Calculated properties

crystal, symmetry, system, functional, remark, result, experiment
Mg2Hg2Se3Te, #156, +2% (0001) biaxial strain, r2SCAN, -, V/N 30 Å3/atom, -
Y6N3S2O, #12, same cell size and shape as Sc6N3S2O, PBEsol, without LO-TO splitting, maximum zone-center phonon frequency (no LO-TO splitting) 607 cm-1, -
stibnite Sb2S3, -, "Cl replacing S, crystallographic site 4c, frac. coords. [0.38, 0.25, 0.56]", r²SCAN+rVV10 with HSE06 band edges, -, transition level (−/+) above Ev 1.41 eV; transition level (−/+) below Ec 0.42 eV, -
SrP2, #14, -, HSE06, -, theoretical widest gap in the density of states around EF 1.447 eV; theoretical energy gap between occupied and unoccupied states 1.447 eV, band gap 1.3 eV (UV-vis spectroscopy)